DFT results

Cd3ZnS2Te2 (P3m1), at 4.5 GPa by Stillinger-Weber (force field) -> wavenumber of the lowest-lying optical phonon at the Brillouin zone centre (negative if imaginary) 44.89 cm^-1
80SiO₂·8.1Y₂O₃·11.9GeO₂ glass by r²SCAN+rVV10 (remark: a learned potential made the glass) -> mean Z*_Ge 3.20 e, mean Z*_O -1.71 e, mean Z*_Si 3.27 e, mean Z*_Y 3.51 e
Ge₅Ir₂ (#15) by r2SCAN meta-GGA -> volume 17 Å^3/atom
antiperovskite InNSm₃ by r2SCAN meta-GGA -> volume 24 Å^3/atom; vs experiment: volume 23.64 Å³/atom (diffraction)
CuF₆NiTl₂ (#123), Va_F⁰ defect (next to 1 Cu and 1 Ni), 30-atom cell by r2SCAN meta-GGA (remark: not the ground state) -> average outward breathing displacement of the defect's nearest neighbours 0.039 Å, largest host-atom relaxation distance 0.103 Å
Li₄S₈TbY₃ (#166) by r2SCAN meta-GGA -> hull distance 0.0 meV per atom, density 3.60 g/cc
lead(IV) chloride (PbCl₄) (#15), at 4.5 GPa by HSE06+D3(BJ) -> wavenumber of the lowest-lying optical phonon at the Brillouin zone centre (negative if imaginary) 42.12 cm^-1
CGd₂N₂O₂ (#164), -0.75% biaxial strain in the (0001) plane by HSE06+BSE (remark: doubtful) -> binding energy Eb of the lowest-energy direct exciton 0.684 eV, 589 nm refractive index with excitonic contributions included 2.057
NP₂S₃Y₆ (#12) by r2SCAN meta-GGA -> formation energy -2.1 eV/atom
PaTcSiH2 (Cmcm) by r2SCAN meta-GGA -> average QTAIM atomic volume of Pa 18.3 Å³, average QTAIM atomic volume of Tc 15.8 Å³, average QTAIM atomic volume of Si 16.3 Å³, average QTAIM atomic volume of H 4.4 Å³
ordered Mg₀.₅Cd₀.₅GeAs₂ (#82), Va_Ge⁰ defect, site 2b at 0 0 0.5, Ge-rich by r²SCAN+rVV10 (remark: ends as As on Ge's site beside a vacancy of As) -> change in total magnetic moment 0.0 Bohr magnetons
HfV₄W (#216) by r2SCAN meta-GGA -> 450 nm reflectance 62 %, 550 nm reflectance 65 %, 633 nm reflectance 63 %, 650 nm reflectance 63 %
AsAu₂PS₈ (#81) by DFT (PBEsol) -> volume 21 Å^3/atom
Rh5In4Ga (P4/mmm) by r2SCAN meta-GGA -> electric field gradient Vzz at Ga -0.88 ×10²¹ V/m², asymmetry parameter of the electric field gradient at Ga 0.00, unsigned quadrupole coupling constant (QCC) of Ga 3.63 MHz, highest Ga NQR frequency 1.82 MHz
MgNb2Ru3 (P4/mmm) by r2SCAN meta-GGA -> unsigned quadrupole coupling constant (QCC) of Nb 25.3 MHz, highest Nb NQR frequency 4.21 MHz
AlO₆PaSr₂ (#14) by r2SCAN meta-GGA -> valence-band separation Ev1 − Ev2 0.00 eV
Ga₂InN₃ (#36) by HSE06 hybrid DFT -> n-type Fermi surface complexity factor Nv*K* from HSE06 1, HSE06 electron effective mass along the lightest direction 0.17 m_0, me* (HSE06, heaviest direction) 0.18 m_0, minimum vertical separation between the two lowest conduction bands near the CBM (HSE06) 2.65 eV, assured n-type complexity factor calculated with the HSE06 hybrid functional 1, assured m*_DOS,e (HSE06) 0.17 m_0
AuPt₂Zn (#25) by r2SCAN meta-GGA -> volume 15 Å^3/atom
ordered Hf₀.₅Ti₀.₅Mn (#123) by r2SCAN meta-GGA -> (ρλ)_max (worst transport axis) 8.37 ×10⁻¹⁶ Ω m², spin polarisation of the current 25 %
As₂BaInO₈ (#12) by r2SCAN meta-GGA -> electron occupation of the 4s subshell per arsenic atom 0.5, mean energy of the filled arsenic 4s states measured from the Fermi level -7.77 eV, electron occupation of the 4p subshell per arsenic atom 1.2, mean energy of the filled arsenic 4p states measured from the Fermi level -4.09 eV, electron occupation of the 2p subshell per oxygen atom 4.9, mean energy of the filled oxygen 2p states measured from the Fermi level -1.93 eV
O₈Ta₂W (#8) by MACE-MPA-0 (machine-learned potential) (remark: doubtful) -> wavenumber of the lowest-lying optical phonon at the Brillouin zone centre (negative if imaginary) -65.99 cm^-1
BiCsNa₂Se₄ (#121) by vdW-DF-cx -> wavenumber of the lowest-lying optical phonon at the Brillouin zone centre (negative if imaginary) 22.77 cm^-1
C₁₈H₁₆CoN₁₄O₂ (#2) by r²SCAN+rVV10 -> mean Bader charge on cobalt atoms 1.45 e, mean Bader charge on carbon atoms 0.78 e, mean Bader charge on oxygen atoms -1.24 e, mean Bader charge on nitrogen atoms -1.22 e, mean Bader charge on hydrogen atoms 0.26 e
ordered NaGaS₀.₅Te₁.₅ (#156) by rVV10 -> wavenumber of the lowest-lying optical phonon at the Brillouin zone centre (negative if imaginary) -43.45 cm^-1